DFT results

crystal, symmetry, case, observed, functional, remark, result
K2SnCd2Te4, C2/m, -, -, PET-OMat-S (machine-learned potential), -, lowest optical phonon frequency at Γ (imaginary shown as negative) 28.26 cm-1
SrPbTi2O6, Pmm2, -, -, r2SCAN, -, average volume per atom 12.3 Å³ per atom
Ta5Al2Sn, Fmmm, -, -, r2SCAN, -, formation energy from the elements -0.21 eV/atom
Sr2Au4InSn3, P-4m2, "Al substituting for In, 1 in 4", -, PBEsol, -, substitution energy -0.20 eV
LaRhSi3, I4mm, -, -, r2SCAN, -, bulk resistivity at room temperature 30.0 μΩ cm
Mg2FeO2(BO3), Pbam, -, -, r2SCAN+U and HSE06, -, frequency of the highest polar LO mode 1375 cm-1
SrSnGeO5, C2/c, "Bi-for-Ge substitution, substitution level 1/4", -, vdW-DF-cx, doubtful: it includes the strain energy of another functional's geometry, substitution energy 3.60 eV
CoCuPt8, Cmmm, -, -, PBEsol, -, magnetic moment 0.30 μ_B/atom
K2ThCl6, P2_1/c, -, -, r2SCAN+rVV10, -, distance to the convex hull 49 meV atom⁻¹; cohesive energy 4.25 eV/atom; calculated density 3.09 g/cc; DFT+SOC formation energy -2.463 eV/atom
copper barium tin selenide, Ama2, -, -, HSE06+D3, -, magnetic moment 0.00 μ_B/atom
InAlN2, I-42d, -, -, r2SCAN, -, axial strain εa (%) at a volume strain of 1% 0.32; percent change in lattice parameter c per 1% change in volume 0.36
Co2Al5, P6_3/mmc, "Ru-for-Al substitution (next to 6 Al and 6 Co), substitution level 1/20", -, BLYP, -, DOS near EF (about ±0.4 eV) 0.479 states/eV per atom
PtSeS, P3m1, absolute temperature 600 K, -, r2SCAN+rVV10, -, size of cubic forces relative to harmonic forces in per cent for classical thermal motion 19; percent of heat-carrying phonon scattering due to four-phonon processes 7; percent of lattice heat conduction due to interband phonon tunneling 0.00
orthorhombic silver thiogallate, -, interstitial S, -, DD-RSH-CAM, -, (+/0) CTL above the VBM 0.76 eV; (+/0) CTL below the CBM 2.18 eV; (0/2-) CTL above the VBM 2.70 eV; (0/2-) CTL below the CBM 0.25 eV
Au3In, Pm-3m, -, Au3In (Pmmn): volume = 17.98 Å³/atom (diffraction), mBEEF, -, average volume per atom 17.9 Å³ per atom
Na2VO(P2O7), P2_1/c, "(110) face, O termination above O and O, from the bulk band edges", -, HSE06, -, CBM depth below vacuum 4.25 eV
TlCo3O6, C2/m, -, -, r2SCAN+U, -, mean net atomic charge of Tl from Bader analysis 1.62 e; mean net atomic charge of Co from Bader analysis 1.50 e; mean net atomic charge of O from Bader analysis -1.02 e
ordered Ta0.5Nb0.5PdB, Amm2, -, -, r2SCAN, -, magnitude of e²qQ/h at the Nb site 17.4 MHz; highest ν_NQR(Nb) 2.83 MHz
Ba2AuP, Fm-3m, -, -, TASK, -, computed E_gap 1.47 eV
Hg2ZnTe3, Cc, -, -, r2SCAN + spin-orbit coupling, "The undoped crystal's own electrons and holes change the coefficient by 10 μV/K or more up to 10¹⁹ per cm³ at 300 K, up to 10¹⁹ at 600 K and up to 10²⁰ at 900 K, and the second set's often at heavier doping and lower temperature too. Those values, of which some even have their sign reversed, hang on the gap, and on giving electrons and holes the same relaxation time. r2SCAN usually makes a gap too narrow. HSE06 gives these bands a gap of 0.38 eV", lowest principal conductivity over scattering time at 300 K without doping 0.33 ×10¹⁸ per Ω m s; lowest principal conductivity over scattering time at 600 K without doping 0.88 ×10¹⁸ per Ω m s; lowest principal conductivity over scattering time at 900 K without doping 1.7 ×10¹⁸ per Ω m s
LuCrO4, I4_1/amd, -, -, r2SCANh, -, magnetic moment 0.17 μ_B/atom
CsAgAsCl6, C2, -, -, HSE06, "doubtful: the average over energy may be far from the value at the Fermi level itself, and can even change the other way", DOS near EF (about ±0.2 eV) 0.492 states/eV per atom
RhCu7, Fm-3m, -2% isotropic strain within the (001) plane, -, GFN1-xTB (tight binding), -, average volume per atom 13.6 Å³ per atom
Li2Pb3US6, C2/m, -, -, r2SCAN, -, Li-site Vzz -0.032 ×10²¹ V/m²; EFG asymmetry parameter η at the Li site 0.34; magnitude of e²qQ/h at the Li site 0.031 MHz; highest ν_NQR(Li) 0.016 MHz
MnRh3Pt12, P4/mmm, -, -, r2SCAN, -, Mn magnetic moment 4.11 Bohr magnetons
SnSe5, C2/m, electrons in the conduction band, -, r2SCAN + spin-orbit coupling, "The undoped crystal's own electrons and holes change the coefficient by 10 μV/K or more up to 10¹⁸ per cm³ at 600 K and up to 10¹⁹ at 900 K, and the second set's often at heavier doping and lower temperature too. Those values hang on the gap, and on giving electrons and holes the same relaxation time. r2SCAN usually makes a gap too narrow. HSE06 gives these bands a gap of 0.76 eV", (S²σ/τ)_max at T = 300 K 8.2 ×10¹⁰ W/(m K² s); (S²σ/τ)_max at T = 600 K 26 ×10¹⁰ W/(m K² s); (S²σ/τ)_max at T = 900 K 48 ×10¹⁰ W/(m K² s)
Ca2SnS, R-3m, -, -, r2SCAN+rVV10, -, mean net atomic charge of Ca from Bader analysis 1.43 e; mean net atomic charge of Sn from Bader analysis -1.31 e; mean net atomic charge of S from Bader analysis -1.55 e
potassium lanthanum sulfide, R-3m, H interstitial, -, HSE06, -, (+/-) CTL above the VBM 2.30 eV; (+/-) CTL below the CBM 1.19 eV
YCu2Si2, I4/mmm, -, -, HSE06, -, lowest optical phonon frequency at Γ (imaginary shown as negative) 126.1 cm-1
AlBN2, Pmc21, -0.5% biaxial strain in the (001) plane, -, HSE06+BSE, -, ground-state direct-exciton binding energy 0.437 eV; excitation energy of the lowest-lying bright excitonic state 5.675 eV; refractive index at λ = 589 nm from the Bethe–Salpeter equation 2.242
KTlBeI4, P2_1/m, -, -, r2SCAN+rVV10, -, distance to the convex hull 3 meV atom⁻¹; cohesive energy 2.83 eV/atom; calculated density 4.87 g/cc; DFT+SOC formation energy -0.940 eV/atom
Ag3Au3Sn10P12, R3m, "temperature: 600, bands: hse06, carriers: holes, doping: 19", -, "strained cells' levels (r2SCAN, without spin-orbit coupling)", -, hole deformation potential Ξh 3.1 eV